Mg2Hg3(AsO4)2 (P-1, No. 2); hybrid DFT (HSE06); computed band gap: 1.9 eV
Pa(BH4)4 (I-42m); DFT (r2SCAN); D_calc: 3.25 g/cm3; energy relative to competing phases: 36 meV per atom; cohesion energy: 3.43 eV atom⁻¹; density of states at the Fermi level: 0.35 per eV per atom; vs measured: Pa(BH4)4 (phase not stated): density 2.63 g/cm³
Ca4Se3O (Pm-3m, No. 221); DFT-LDA; effective mass of electrons: 0.36 m_e
RbO3Cl (R3m, No. 160); DFT (r2SCAN); elastic tensor component C33: 24.17 GPa; elastic tensor component C44: 13.62 GPa; VRH Poisson's ratio: 0.260; v_L (polycrystal): 3.405 km/s; speed of sound (shear waves, polycrystal): 1.939 km/s; Debye temperature Θ_D from the average sound velocity: 249.0 K
ScAlGe (Cmcm); DFT (PBE); D_calc: 4.40 g/cm3; energy relative to competing phases: -16 meV per atom; cohesion energy: 4.35 eV atom⁻¹; density of states at the Fermi level: 0.34 per eV per atom
rocksalt RbCl; DFT (PBEsol); computed band gap: 4.9 eV; vs measured: band gap 8.5 eV
UBC (Cmcm, No. 63); DFT (r2SCAN); largest local moment: 0.96 μ_B; saturation magnetic polarisation J_s: 0.00 T; magnitude of the spin polarisation of the Fermi-level density of states: 0.0 %; energy of the lowest non-ferromagnetic order relative to the ferromagnetic state: -23 meV per magnetic atom
AsNbS4 (Cm, No. 8), 2D sheet, 2 ML; PBE+D3(BJ) (remark: doubtful); work function φ: 5.8 eV
Na5BaHg2 (P4/mmm); r²SCAN+rVV10; volume per atom: 32 Å³ per atom
AlB2-type VB2 (P6/mmm, No. 191), at a pressure of 10 GPa; DFT (PBEsol); product of resistivity and electron mean free path in the ab plane: 7.366 10⁻¹⁶ Ω m²; c-axis resistivity–mean free path product: 6.196 10⁻¹⁶ Ω m²
TaIrTe4 (Pmn21), sheet, 1 layer; PBE+D3(BJ); cleavage energy: 0.6 J/m2
Mg4PbBi (P4/mmm); DFT (r2SCAN); magnetization M: 0.0 Bohr magnetons per atom